{"compound": "LaCo2Al2B", "space_group": "P4/mmm, No. 123", "method": "DFT-r2SCAN", "zz component of the B electric-field-gradient tensor in its principal axis system [×10²¹ V/m²]": 1.71, "asymmetry parameter of the electric field gradient at B": 0.00, "unsigned quadrupole coupling constant (QCC) of B [MHz]": 1.68, "highest NQR transition frequency for B [MHz]": 0.838}
{"compound": "LiWN2", "space_group": "P63/mmc, No. 194", "method": "DFT-r2SCAN", "incompressibility [GPa]": 180}
{"compound": "LaSi2 on AlGaSb2(001)", "method": "r2SCAN with HSE06 band edges", "remark": "this method failed a lab check: a barrier's change between two contacts on one III–V crystal; this method failed a lab check: a barrier's change between two nitrides or other such compounds on Si or Ge", "barrier height ΦBn [eV]": 0.02, "barrier height ΦBp [eV]": 0.83}
{"compound": "Sb4(P2Se6)3", "space_group": "P21/c, No. 14", "system": "V(Sb) defect, 4e site at (0.39, 0.21, 0.64), most favorable growth conditions for the defect", "method": "r2SCAN+rVV10 with HSE06 band edges", "remark": "further charges may be stable", "defect formation energy at mid-gap [eV]": 0.67}
{"compound": "Zn4(P2Se6)3", "space_group": "C2/m, No. 12", "method": "r2SCAN+rVV10 shifted to the HSE06 gap", "computed offset of the absorption onset above the band gap [eV]": 0.42, "photon energy at which the direct absorption coefficient reaches 10 μm⁻¹ [eV]": 2.89, "absorption coefficient at 589 nm from direct transitions [per μm]": 0.41, "limiting efficiency of a 0.5-micrometre-thick solar cell based on the direct absorption spectrum [%]": 15.7}
{"compound": "Li2CuNbS4", "space_group": "Pmn21, No. 31", "method": "DFT-r2SCAN", "average QTAIM atomic volume of Li [Å^3]": 3.7, "average QTAIM atomic volume of Cu [Å^3]": 14.0, "average QTAIM atomic volume of Nb [Å^3]": 14.6, "average QTAIM atomic volume of S [Å^3]": 32.2}
{"compound": "NiRu2Al3", "space_group": "Pmma", "method": "DFT-r2SCAN", "signed spin polarisation of the current (majority +, minority −) [%]": 0.00, "min. plasma freq. over all directions [eV]": 3.80, "highest Drude plasma frequency along any direction [eV]": 5.03, "bulk resistivity times mean free path, ρ0λ [10⁻¹⁶ Ω m²]": 16.2, "resistivity times electron mean free path along the axis where the product is smallest [10⁻¹⁶ Ω m²]": 12.4, "highest ρλ among the transport axes [10⁻¹⁶ Ω m²]": 20.5}
{"compound": "BaScHO2", "space_group": "P3221, No. 154", "method": "r2SCAN shifted to the HSE06 gap", "n(0)": 2.02, "optical dielectric constant": 4.07, "refractive index at a wavelength of 589 nm": 2.07, "long-wavelength refractive-index anisotropy": 0.036, "birefringence Δn at 589 nm": 0.041, "constringence": 30}
{"compound": "Al7BN8", "space_group": "Cm, No. 8", "system": "T = 600 K", "method": "DFT-r2SCAN", "κL [W m⁻¹ K⁻¹]": 20, "monoisotopic lattice thermal conductivity [W m⁻¹ K⁻¹]": 20, "phonon thermal conductivity κph in grains of size 100 nm [W m⁻¹ K⁻¹]": 13, "thermal diffusivity α (lattice only) [mm²/s]": 5.6, "CV [MJ/(m³ K)]": 3.62, "heat-capacity-weighted anharmonic linewidth-to-frequency ratio in percent": 1.4}
{"compound": "IrSi3P3", "space_group": "P21, No. 4", "system": "negative charge carriers (e⁻)", "method": "r2SCAN with spin–orbit coupling", "thermoelectric power at 900 K and a carrier density of 1e+18 cm⁻³ [μV/K]": -703, "thermoelectric power at 900 K and a carrier density of 1e+19 cm⁻³ [μV/K]": -505, "thermoelectric power at 900 K and a carrier density of 1e+20 cm⁻³ [μV/K]": -310, "thermoelectric power at 900 K and a carrier density of 1e+21 cm⁻³ [μV/K]": -128}
{"compound": "ScCuSe2", "space_group": "R-3m, No. 166", "method": "PET-MAD-S 1.6 (machine-learned potential)", "frequency of the lowest Γ-point optical mode (negative values denote imaginary frequencies) [cm^-1]": 61.01}
{"compound": "Cs2AgNbTe4", "space_group": "C2", "method": "DFT-HSE06", "computed lowest direct bandgap [eV]": 1.81, "bandgap calculated with spin–orbit coupling (SOC) [eV]": 1.55}
{"compound": "InV(PO4)2", "space_group": "C2/m, No. 12", "system": "T = 300 K", "method": "r2SCAN+U", "upper cut-off frequency enclosing 50% of the integrated spectral thermal conductivity κ(ω) [cm^-1]": 73, "upper cut-off frequency enclosing 90% of the integrated spectral thermal conductivity κ(ω) [cm^-1]": 225}
{"compound": "ordered BaCu2Sn0.5Ge1.5", "space_group": "P-4m2, No. 115", "method": "DFT-r2SCAN", "zz component of the Ba electric-field-gradient tensor in its principal axis system [×10²¹ V/m²]": 3.16, "asymmetry parameter of the electric field gradient at Ba": 0.38, "unsigned quadrupole coupling constant (QCC) of Ba [MHz]": 18.1, "highest NQR transition frequency for Ba [MHz]": 9.24, "zz component of the Sn electric-field-gradient tensor in its principal axis system [×10²¹ V/m²]": -20.2, "asymmetry parameter of the electric field gradient at Sn": 0.00}
{"compound": "C18S2F10", "space_group": "P-1, No. 2", "system": "(-111) face", "method": "r2SCAN+D4", "E_surf [J/m²]": 0.10}
{"compound": "MgSO4", "space_group": "Cmcm", "system": "interstitial H", "method": "r2SCAN with HSE06 band edges", "(+/-) transition level above the valence band [eV]": 4.38, "(+/-) transition level below the conduction band [eV]": 3.41}
{"compound": "nickel dithiocyanate (Ni(SCN)2)", "space_group": "C2/m, No. 12", "method": "r2SCAN+rVV10", "elastic tensor component C44 [GPa]": 11.8, "elastic tensor component C55 [GPa]": 4.7, "elastic tensor component C66 [GPa]": 20.1, "elastic tensor component C15 [GPa]": 0.5, "elastic tensor component C25 [GPa]": 0.7, "elastic tensor component C35 [GPa]": 0.0}
{"compound": "NbVW", "space_group": "P4/nmm, No. 129", "method": "DFT-r2SCAN", "unscreened Drude plasma frequency ħω_p [eV]": 6.36, "minimum principal-axis bare plasma energy ħω_p,min [eV]": 4.50, "lowest plasmon excitation energy [eV]": 14.60, "−ε′/ε″ (633 nm)": 0.09, "fraction of incident sunlight absorbed by an opaque specimen [%]": 33, "luminous transmittance T_lum for a 10 nm thin film [%]": 17}
{"compound": "Ti2AlC on GaAs(001)", "method": "r2SCAN with HSE06 band edges", "remark": "this method failed a lab check: a barrier's change between two contacts on one III–V crystal; this method failed a lab check: a barrier's change between two nitrides or other such compounds on Si or Ge", "barrier height ΦBn [eV]": 0.42, "barrier height ΦBp [eV]": 0.80}
{"compound": "LaAgSb2", "space_group": "P4/nmm", "method": "r2SCAN+rVV10", "unscreened Drude plasma frequency ħω_p [eV]": 4.40, "minimum principal-axis bare plasma energy ħω_p,min [eV]": 1.00, "lowest plasmon excitation energy [eV]": 13.12, "fraction of incident sunlight absorbed by an opaque specimen [%]": 49, "luminous transmittance T_lum for a 10 nm thin film [%]": 28, "width of the photon-energy range with hyperbolic dispersion [eV]": 0.84, "experiment": "plasma energy 5.01 eV (single crystal, in the basal plane, 295 K, reflectivity)"}
{"compound": "RuRh2Pt", "space_group": "P4/mmm, No. 123", "method": "DFT-r2SCAN", "C_abs/V of a small sphere in water (400–700 nm) [μm²/μm³]": 6.7, "C_abs/V of a small sphere in water (700–1350 nm) [μm²/μm³]": 1.3}
{"compound": "AuAgCuIn3", "space_group": "C2/m, No. 12", "system": "(110) face, slab thickness = 4.7 Å", "method": "DFT-PBEsol", "remark": "doubtful", "N(E) within ~0.2 eV of EF [states/eV per atom]": 0.421}
{"compound": "Ba8AsP3Br4", "space_group": "R-3m", "method": "r2SCAN+rVV10", "energy above the convex hull [meV per atom]": 1, "cohesive energy [eV/atom]": 4.20, "crystallographic density Dx [g/cm^3]": 4.43}
{"compound": "Na3Ag3HgCl8", "space_group": "R-3m, No. 166", "method": "DFT-r2SCAN", "closest Hg–Cl contact distance [Å]": 2.69, "closest Ag–Cl contact distance [Å]": 2.77, "closest Na–Cl contact distance [Å]": 2.79}